Calculated properties

At the r²SCAN level, Hf2TiZrN4 (I-4m2) shows an electronic DOS in a window of about ±0.2 eV centered on the Fermi energy of 0.347 states/eV per atom.

At the GGA-PBE level, NbSiC₂ (#156) shows an electronic DOS in a window of about ±0.2 eV centered on the Fermi energy of 0.245 states/eV per atom.

At the r²SCAN level, Al₂Ba₃Ge₃ (#189) shows a ρ of 4.55 g/cm³, an energy of cohesion of 3.69 eV/atom and a DOS at EF of 0.40 per eV per atom.

At the GGA-PBE level, Mo₃Cr (#225) (remark: doubtful: it includes the strain energy of another functional's geometry) shows a ΔE_mix vs. Im-3m Cr and Im-3m Mo of 55.60 meV atom⁻¹.

According to B3LYP, 2H-SnS2 (P-3m1) (-1.5% biaxial strain in the (0001) plane) (remark: doubtful: the step to a band edge, which was taken from another method's bands, may not hold here) has a calculated band-gap energy of 2.53 eV. When unstrained SnS2 (P-3m1) is measured, the band gap is 2.28 eV (single crystal, 300 K, indirect, XPS and IPES).

At the r²SCAN level, Ag2AlCrO4 (R-3m) shows a volume per atom of 11.4 Å3/atom.

At the r²SCAN+rVV10 level, ordered In₀.₅Al₀.₅S (#15) shows a ρ of 3.49 g/cm³, an energy above the lowest-energy combination of other phases of 80 meV atom⁻¹ and an energy of cohesion of 4.07 eV/atom.

At the DFT-LDA level, chalcopyrite GaLiTe₂ shows a heat of formation of -0.59 eV/atom.

According to r²SCAN+U, MnSiF6 (P312) has a ρ of 3.62 g/cm³ and an energy above the lowest-energy combination of other phases of 13 meV atom⁻¹.

According to r²SCAN+U, FeHg₃F₆ (#148) has a calculated min. direct gap of 2.77 eV.

According to r²SCAN, Bi₅MgDy₄ (#164) has a Nd(EF) of Dy of 0.18 per eV per Dy atom.

At the r²SCAN level, ordered Hf₀.₇₅Zr₀.₂₅C (#221) (remark: doubtful: it includes the strain energy of another functional's geometry) shows a heat of formation of -1.11 eV/atom.

According to GGA-PBEsol, SnS (#131) has a lowest zone-center optical phonon frequency (negative if imaginary) of -66.12 cm-1.

According to GGA-PBEsol, xenotime YPO₄ has a me* of 1.44 m₀.

According to r²SCAN+rVV10, YZrSb (I4/mmm) has a ρ of 6.65 g/cm³, an energy above the lowest-energy combination of other phases of 14 meV atom⁻¹, an energy of cohesion of 5.33 eV/atom and a DOS at EF of 0.93 per eV per atom.

At the HSE level, ZnSiAs2 (Pna21) shows a calculated band-gap energy of 1.71 eV. When ZnSiAs2 (I-42d) is measured, the band gap is 1.7 eV.

At the at 0 K, r²SCAN+rVV10 level, AuAg₃Cs₄I₈ (#6) shows a largest linear electro-optic coefficient at constant strain of 12.75 pm/V, a clamped (n³r)_max of 100.2 pm/V and a maximum ratio of clamped n³r to the dielectric constant in the field direction of 10.74 pm/V.

At the r²SCAN level, AsAlNSb (#160) (keeping the InAlNSb lattice) shows an average nearest-neighbor distance of 2.177 angstrom and a mean bond length between the As site and its 3 nearest neighbours of 2.278 angstrom.

According to GGA-PBEsol, LaH (Fm-3m) has a magnetic moment of 0.00 μB/atom.

According to r²SCAN, Al₄OsSmGe₂ (#166) (remark: 4f moments left out) has a magnetic moment of 0.00 μB/atom.

According to PET-OMat, anharmonic (SCPH), at 300 K (on a structure that the potential relaxed and DFT didn't), NiCaF₆ (#225) (temperature: 300) has a mean atomic volume at 300 K by SCPH with a machine-learned force field (MLFF) of 16.53 Å3/atom.

At the optB86b-vdW level, HSi₂O₃Cl (#146) shows a calculated difference between the minimum direct gap and the fundamental band gap of the freestanding monolayer of 0.04 eV, an IP of the freestanding monolayer of 7.94 eV, a work function difference ΔΦ between the two faces of a free-standing layer of 0.88 eV, a calculated band gap shift of the free-standing single layer relative to the bulk of 0.25 eV and a net magnetic moment per unit area of a freestanding monolayer of 0 μB per nm².

At the SCAN level, ordered Sr₀.₅Ca₀.₅TiO₃ (#38) (remark: doubtful: it includes the strain energy of another functional's geometry) shows a heat of formation of -3.51 eV/atom.

At the DFT-LDA level, neutral V_N in willemite-II Si₃N₄ (28-site supercell) shows a net spin magnetic moment per cell of 1 Bohr magnetons and a max. atomic spin moment ms of 0.045 Bohr magnetons.

At the GGA-PBEsol level, Pb2CdS3 (P-3m1) shows a calculated lowest direct band-gap energy E_dir of 0.657 eV.

At the r²SCAN+rVV10 level, V₂O₅ (#43) shows a magnetic moment of 0.00 μB/atom.

According to GGA-PBE, Ti3Si (Pm-3m) has a ρ of 4.55 g/cm³, an energy above the lowest-energy combination of other phases of 83 meV atom⁻¹, an energy of cohesion of 5.53 eV/atom and a DOS at EF of 1.07 per eV per atom.

At the vdW-DF-C09 level, ordered AlTe₀.₅Se₀.₅ (#160) shows a calculated lowest direct band-gap energy E_dir of 1.281 eV.

At the r²SCANh level, Si₂P₂Se (#44) shows a heat of formation of -0.26 eV/atom.

At the HSE level, RuPo₂ (#205) shows a calculated band-gap energy of 0.56 eV.

According to r²SCAN+rVV10, wurtzite MgTe has a hole effective mass in the heaviest direction of 1.64 m₀, a VB1–VB2 splitting at the VBM of 0.00 eV, a smallest splitting between the lowest and next conduction bands near the conduction band minimum of 0.35 eV and a smallest separation ΔE_min to the next band for near-edge hole states of 0.00 eV.

At the r²SCAN+rVV10 level, ordered Rb₀.₇₅Na₁.₂₅TiO₃ (#3) shows a volume per atom of 14.3 Å3/atom.